DFT results

LuCsS$_{2}$ (space group P6$_{3}$/mmc, hexagonal)
functional: an optimally tuned hybrid with spin-orbit coupling
computed band gap: 3.7 eV

monoclinic WNbN2Cl2 (space group No. 8), two-dimensional structure, 1 layer
functional: PBE+D3(BJ)
cleavage energy: 0.6 J/m²

willemite-II trisilicon tetranitride (space group I$\bar{4}$3d, cubic)
functional: time-dependent r2SCAN
main peak of electron energy loss by TDDFT: 25.1 eV

Al$_{4}$Te$_{3}$SBr$_{4}$ (space group P1, triclinic)
functional: r2SCAN+rVV10
volume: 32 Å³ per atom

ordered Ga$_{0.5}$Al$_{0.5}$N (space group R$\bar{3}$m, rhombohedral)
functional: DFT-LDA
remark: doubtful
hole mass (harmonic mean over directions): 0.866 m_e

MnBa$_{2}$SbO$_{6}$ (space group I4/mmm, tetragonal)
functional: r2SCAN+U
volume: 13 Å³ per atom

ZnCdCaP2 (space group No. 11)
functional: r²SCAN
density: 4.49 g/cm³
energy above competing phases: 17 meV/atom
cohesive energy: 3.05 eV/atom

antifluorite dilithium selenide, +2% (111) biaxial strain, out-of-plane dimension fixed
functional: GW (G0W0 from PBE)
computed smallest direct gap: 4.851 eV

TiPbS$_{3}$ (space group Pnma, orthorhombic)
functional: r²SCAN
magnetic moment: 0.0 μB per atom

damiaoite (In$_{2}$Pt), NM calculation
functional: r²SCAN
density: 10.74 g/cm³
cohesive energy: 4.10 eV/atom
states at Fermi level: 0.37 per eV per atom
measured: In2Pt (damiaoite, Fm-3m): density = 10.94 g/cm³ (given as specific gravity)

Cs2FeSbSe5 (space group C2/m)
functional: r2SCAN+rVV10
formation energy: -0.7 eV per atom

NbO(PO4) (space group P4/n)
functional: r2SCAN, of the electrons alone, at long wavelengths
refractive index: 1.953
birefringence: 0.030

3C-carborundum, +4.5% (110) biaxial strain, out-of-plane dimension fixed
functional: GGA-PBEsol
mean distance to the nearest neighbour: 1.922 Å
shortest distance from C to its first shell of neighbours: 1.922 Å
longest distance from C to its first shell of neighbours: 1.964 Å

CrW$_{2}$NbP$_{2}$ (space group P4mm, tetragonal), (110) surface plane, 6.8 Å thick
functional: GGA-PBE
remark: doubtful
density of states within about 0.2 eV of the Fermi level: 0.619 states/eV per atom

AlGa$_{2}$N$_{3}$ (space group P3m1, trigonal)
functional: GGA-PBEsol
lowest optical phonon at the zone centre (negative if imaginary): 121.5 cm⁻¹
mean lattice thermal conductivity at 300 K: 128.2 W/(m K)
lattice thermal conductivity across the c axis at 300 K: 145.3 W/(m K)
lattice thermal conductivity along the c axis at 300 K: 93.92 W/(m K)
mean lattice thermal conductivity at 300 K with a single isotope of each element: 142.3 W/(m K)

1T-zirconium disulphide (space group P$\bar{3}$m1, trigonal)
functional: r2SCAN+rVV10
density: 3.76 g/cm³
energy above competing phases: -55 meV/atom
cohesive energy: 5.84 eV/atom
measured: density = 3.87 g/cm³ (C6 (CdI2 type), 298 K), cohesive energy = 5.98 eV per atom (heats of formation)

ordered YAs$_{0.75}$P$_{0.25}$ (space group Pm$\bar{3}$m, cubic)
functional: DFT-LDA
volume: 23 Å³ per atom

Rh$_{2}$LaB$_{2}$C (space group I4/mmm, tetragonal)
functional: r²SCAN
resistivity times mean free path, ρλ (along c): 21.79 10⁻¹⁶ Ω m²

MgFr$_{2}$H$_{4}$ (space group C2/m, monoclinic)
functional: r2SCAN+rVV10
density: 4.70 g/cm³
energy above competing phases: 32 meV/atom

zinc telluride (space group F$\bar{4}$3m, cubic), [111] axis strained uniaxially by +1%
functional: GGA-PBEsol
bulk modulus: 51 GPa
measured: unstrained ZnTe (zincblende, F-43m): bulk modulus = 51 GPa

Ce4Rh12Si (space group Im-3m)
functional: r²SCAN
density: 10.81 g/cm³
energy above competing phases: -6 meV/atom
cohesive energy: 5.80 eV/atom
states at Fermi level: 0.94 per eV per atom

Na$_{2}$BrF (space group P4/mmm, tetragonal)
functional: GGA-PBEsol
elastic Debye temperature: 280.4 K

cadmium(II) iodate (space group P2$_{1}$, monoclinic)
functional: r²SCAN
shear modulus: 16.2 GPa
Young's modulus: 40.9 GPa

beta-HGaO$_{2}$
functional: GGA-PBEsol
volume: 8 Å³ per atom
measured: HGaO2 (Pnma): volume = 8.19 Å³/atom (diffraction)

scheelite SrWO4 (space group I41/a)
functional: PET-OMAD-S (machine-learned potential)
remark: without LO-TO splitting
highest zone-center phonon: 906 cm⁻¹
measured: highest zone-centre phonon = 921 cm⁻¹ (room-temperature Raman scattering)

Na$_{3}$CH$_{2}$Cl$_{3}$ (space group Cmme, orthorhombic)
functional: DD-RSH-CAM
computed excess of the least direct gap over the band gap by DD-RSH-CAM: 0.00 eV

In$_{3}$TlP$_{4}$ (space group P3m1, trigonal)
functional: GGA-PBEsol
remark: doubtful: the gap is so narrow that the bands may be crossed or inverted
computed smallest direct gap: 0.105 eV

cadmium indium selenide (space group P3m1, trigonal)
functional: HSE06+D3
computed band gap: 0.0 eV
measured: CdIn2Se4 (pseudocubic, P-42m): band gap = 1.61 eV (300 K, indirect, optical)

NaAgBi2S4 (space group R-3m)
functional: r²SCAN
volume: 23 Å³ per atom

monoclinic LaTaO4 (space group P21/c), +1% uniaxial strain along [010]
functional: GGA-PBE
computed smallest direct gap: 3.510 eV

SnCoNb half-Heusler
functional: DFT-LDA
computed band gap: 1.0 eV

copper vanadium selenide (space group P$\bar{4}$3m, cubic)
functional: GGA-PBE
computed band gap: 0.0 eV